Computed values

Ta8Pt (Fmmm) by DFT (r2SCAN) -> n(Ta 5d) per atom summed over filled states 4.0, normalized first moment of the occupied Ta 5d projected density of states about EF -1.98 eV, n(Pt 5d) per atom summed over filled states 8.7, normalized first moment of the occupied Pt 5d projected density of states about EF -4.56 eV
Y2Si (I4/mcm) by MACE-MPA-0 (machine-learned potential) -> incompressibility 57 GPa
tetragonal GeO2(110) deposited on cubic InP(110) by r2SCAN+rVV10 -> interface separation energy 0.69 J/m2, shortest distance across the interface 1.70 Å, interface dipole potential step ΔV 1.70 eV
AlGe2Sb (I-42d) by r2SCAN+rVV10 -> total magnetic moment per atom 0.00 μ_B/atom
YScGeSe (R3m) by DFT (r2SCAN) -> product of resistivity and electron mean free path along the least favourable axis 66.9 ×10⁻¹⁶ Ω m²
AuCrTe2 (R-3m) by r2SCAN+rVV10 -> calculated minimum direct energy gap 0.80 eV, calculated SOC-corrected band gap 0.00 eV
ThH2Cl2 (R-3m) by hybrid DFT (HSE06) -> calculated energy gap 3.84 eV
ordered Sn0.5Ge0.5Se0.25S0.25Te0.5 (Pm), periodic 1/1 multilayer by hybrid DFT (HSE06) -> cell volume per atom 27.2 Å3/atom
film of orthorhombic InGaN2(100) [wurtzite (11-20)] on orthorhombic Zn2SnO4(101) [spinel (111)] by r2SCAN+rVV10 with HSE06 band edges -> valence band discontinuity ΔEv (positive if higher in InGaN2) 1.76 eV, conduction band discontinuity ΔEc (positive if higher in InGaN2) 0.54 eV
Si/SiGe (Ge content 40.625%) heterojunction on Si0.75Ge0.25(001) by HSE06 + SOC -> conduction band discontinuity ΔEc (positive if higher in Si0.59375Ge0.40625) 0.296 eV, valence band discontinuity ΔEv (positive if higher in Si) -0.305 eV, calculated band gap Eg of Si 0.961 eV, calculated band gap Eg of Si0.59375Ge0.40625 0.951 eV
κ-Al2O3 by hybrid DFT (HSE06) -> cell volume per atom 8.9 Å3/atom [experimental value: volume 9.03 Å³/atom (diffraction)]
ScNi2In (Fm-3m) by DFT (r2SCAN) -> superconducting Tc (mu* = 0.10) 0.15 K, superconducting Tc (mu* = 0.16) 0.00 K